Simulation summary

fcc gold (Au) by a learned potential, harmonic, on a structure that the potential relaxed and DFT didn't → vibrational entropy at 298 K by a learned potential 46.3 J/(mol K) [experiment: standard entropy 47.4 J/(mol K) (298.15 K, evaluated compilation)]
matlockite-type barium fluoride iodide (BaIF) (P4/nmm, No. 129) by r2SCAN+rVV10 → isochoric heat capacity (50 K) 34.5 J/(mol K), isochoric heat capacity (100 K) 55.8 J/(mol K), isochoric heat capacity (200 K) 68.7 J/(mol K), isochoric heat capacity (298 K) 72.0 J/(mol K), isochoric heat capacity (600 K) 74.1 J/(mol K), isochoric heat capacity (1000 K) 74.7 J/(mol K)
tetragonal PdRhY2 (P4/mmm, No. 123) by r2SCAN → energy above hull 14 meV/atom, cohesive energy 5.33 eV/atom, states at Fermi level 0.59 per eV per atom, unenhanced Sommerfeld coefficient 5.60 mJ/(mol K²), density 7.77 g/cm³
rhombohedral Co3Si2 (R-3m, No. 166) by PBEsol+DMFT → electronic heat capacity coefficient γ 24.905 mJ/(mol K²)
orthorhombic ordered Hf0.5Zr0.5Cu3 (Pmm2, No. 25) by r2SCAN → energy above hull 42 meV/atom, cohesive energy 4.56 eV/atom, states at Fermi level 0.54 per eV per atom, unenhanced Sommerfeld coefficient 5.12 mJ/(mol K²), density 9.63 g/cm³, formation energy with spin-orbit coupling -0.135 eV/atom
Ru11Si5 (Pm-3m) by PBEsol+DMFT → electronic heat capacity coefficient γ 68.06 mJ/(mol K²)
hexagonal ordered W0.5Mo0.5Se2 (P-6m2, No. 187) by r2SCAN+rVV10 → isochoric heat capacity (50 K) 15.3 J/(mol K), isochoric heat capacity (100 K) 40.5 J/(mol K), isochoric heat capacity (200 K) 62.4 J/(mol K), isochoric heat capacity (298 K) 68.7 J/(mol K), isochoric heat capacity (600 K) 73.2 J/(mol K), isochoric heat capacity (1000 K) 74.4 J/(mol K)
orthorhombic Ga5ZnRu6 (Cmmm, No. 65) by r2SCAN → energy above hull 34 meV/atom, cohesive energy 4.71 eV/atom, states at Fermi level 0.79 per eV per atom, unenhanced Sommerfeld coefficient 22.3 mJ/(mol K²), density 10.47 g/cm³
orthorhombic IrNiCoFe (Pmmm, No. 47) by r2SCAN → energy above hull 45 meV/atom, cohesive energy 5.37 eV/atom, states at Fermi level 0.81 per eV per atom, unenhanced Sommerfeld coefficient 7.68 mJ/(mol K²), density 12.57 g/cm³, formation energy with spin-orbit coupling -0.080 eV/atom
CoNi5S8 (F-43m) by PBEsol+DMFT → electronic heat capacity coefficient γ 31.64 mJ/(mol K²)
trigonal CAS2 (CaAl2Si2O8) (P-3c1, No. 165) by r2SCAN → vibrational entropy (50 K) 8 J/(mol K), vibrational entropy (100 K) 39 J/(mol K), vibrational entropy (200 K) 116 J/(mol K), vibrational entropy (298 K) 187 J/(mol K), vibrational entropy (600 K) 360 J/(mol K), vibrational entropy (1000 K) 511 J/(mol K) [experiment: CaAl2Si2O8 (anorthite (triclinic feldspar), P-1): standard entropy 199.3 J/(mol K) (powder, 298.15 K, adiabatic calorimetry)]
orthorhombic ordered Sr2.5Ca0.5Ag (Immm, No. 71) by r2SCAN → energy above hull 60 meV/atom, cohesive energy 2.20 eV/atom, states at Fermi level 0.76 per eV per atom, unenhanced Sommerfeld coefficient 7.12 mJ/(mol K²), density 3.33 g/cm³
monoclinic Ni8V2As (C2/m, No. 12) by r2SCAN → energy above hull 92 meV/atom, cohesive energy 4.63 eV/atom, states at Fermi level 0.91 per eV per atom, unenhanced Sommerfeld coefficient 23.5 mJ/(mol K²), density 8.75 g/cm³
tetragonal Ga4Rh (P-42_1c, No. 114), (001) surface, 6.5 Å film by PBEsol+DMFT → electronic heat capacity coefficient γ 9.065 mJ/(mol K²)
monoclinic SnPdAs (P2_1/c, No. 14) by r2SCAN → energy above hull 13 meV/atom, cohesive energy 3.75 eV/atom, states at Fermi level 0.17 per eV per atom, unenhanced Sommerfeld coefficient 1.20 mJ/(mol K²), density 8.11 g/cm³, formation energy with spin-orbit coupling -0.340 eV/atom
antiperovskite InLu3N (Pm-3m, No. 221) by r2SCAN → energy above hull 0.0 meV/atom, cohesive energy 5.18 eV/atom, states at Fermi level 0.37 per eV per atom, unenhanced Sommerfeld coefficient 4.40 mJ/(mol K²), density 10.75 g/cm³
monoclinic SrCF (C2/m, No. 12) by r2SCAN → isochoric heat capacity (50 K) 13.8 J/(mol K), isochoric heat capacity (100 K) 36.9 J/(mol K), isochoric heat capacity (200 K) 58.2 J/(mol K), isochoric heat capacity (298 K) 64.5 J/(mol K), isochoric heat capacity (600 K) 69.9 J/(mol K), isochoric heat capacity (1000 K) 72.3 J/(mol K)
tetragonal Rh4SrP3 (P4/mmm, No. 123), +2.4% shear strain between [110] and [001] by PBEsol+DMFT → electronic heat capacity coefficient γ 6.392 mJ/(mol K²)
orthorhombic Pt2Mg3Ge3 (Cmcm, No. 63) by r2SCAN → energy above hull 14 meV/atom, cohesive energy 4.07 eV/atom, states at Fermi level 0.29 per eV per atom, unenhanced Sommerfeld coefficient 5.52 mJ/(mol K²), density 7.94 g/cm³, formation energy with spin-orbit coupling -0.541 eV/atom
La4SnSbTe2 (P2/m) by r2SCAN+rVV10 → energy above hull 2 meV/atom, cohesive energy 5.11 eV/atom, states at Fermi level 0.30 per eV per atom, unenhanced Sommerfeld coefficient 5.68 mJ/(mol K²), density 6.30 g/cm³, formation energy with spin-orbit coupling -1.587 eV/atom
cubic ordered LiI0.25Cl0.75 (Pm-3n, No. 223) by a learned potential, quasi-harmonic to first order, at constant pressure, without any electrons' part, on a structure that the potential relaxed and DFT didn't → heat capacity at constant pressure at 300 K by a learned potential 48.4 J/(mol K)
orthorhombic Sn2MnY (Pbam, No. 55) by r2SCAN → energy above hull 0.0 meV/atom, cohesive energy 3.96 eV/atom, states at Fermi level 0.47 per eV per atom, unenhanced Sommerfeld coefficient 4.44 mJ/(mol K²), density 6.83 g/cm³, formation energy with spin-orbit coupling -0.498 eV/atom
hexagonal neptunium(III) bromide (NpBr3) (P6_3/m, No. 176) by r2SCAN+rVV10 → vibrational entropy (50 K) 28.8 J/(mol K), vibrational entropy (100 K) 75.2 J/(mol K), vibrational entropy (200 K) 137.2 J/(mol K), vibrational entropy (298 K) 175.6 J/(mol K), vibrational entropy (600 K) 244.4 J/(mol K), vibrational entropy (1000 K) 295.2 J/(mol K)
monoclinic Nb2Ti2Zr (P2/c, No. 13) by r2SCAN → energy above hull 92 meV/atom, cohesive energy 5.49 eV/atom, states at Fermi level 1.28 per eV per atom, unenhanced Sommerfeld coefficient 15.15 mJ/(mol K²), density 6.62 g/cm³
cubic Ni5Sc (F-43m, No. 216), double counting: fixed, bands: r2scan, kelvin: 600 by r2SCAN+DMFT at 600 K with a fixed double counting → magnetic ions' share of the states at the poorer edge of the gap by DMFT, taken as 0 if there is no gap or a wide band sets it 0.00 %, electronic heat capacity coefficient by DMFT 29.22 mJ/(mol K²)
La2FeCoGe4 (Amm2) by r2SCAN → energy above hull 49 meV/atom, cohesive energy 4.68 eV/atom, states at Fermi level 0.54 per eV per atom, unenhanced Sommerfeld coefficient 10.24 mJ/(mol K²), density 7.17 g/cm³
trigonal MoZrSe3Te (P3m1, No. 156), at 4 GPa by PBEsol+DMFT → electronic heat capacity coefficient γ 6.096 mJ/(mol K²)
monoclinic NiCoPt10 (P2/m, No. 10) by PBEsol+DMFT (remark: not the ground state) → electronic heat capacity coefficient γ 124.8 mJ/(mol K²)
Ag2NiO2 (R-3m) by r2SCAN+U → vibrational entropy (50 K) 15.5 J/(mol K), vibrational entropy (100 K) 49.0 J/(mol K), vibrational entropy (200 K) 106.5 J/(mol K), vibrational entropy (298 K) 149.0 J/(mol K), vibrational entropy (600 K) 231.0 J/(mol K), vibrational entropy (1000 K) 293.5 J/(mol K)
rhombohedral VZr2Se6 (R-3, No. 148) by PBEsol+DMFT → electronic heat capacity coefficient γ 52.002 mJ/(mol K²)
monoclinic Cd2BiAg3O6 (C2/m, No. 12) by r2SCAN → vibrational entropy (50 K) 58 J/(mol K), vibrational entropy (100 K) 134 J/(mol K), vibrational entropy (200 K) 258 J/(mol K), vibrational entropy (298 K) 353 J/(mol K), vibrational entropy (600 K) 542 J/(mol K), vibrational entropy (1000 K) 691 J/(mol K)
hexagonal NiHfAs2 (P6_3/mmc, No. 194) by PET-MAD, harmonic, at constant volume, on a structure that the potential relaxed and DFT didn't → harmonic heat capacity at 298 K by a learned potential 94.0 J/(mol K)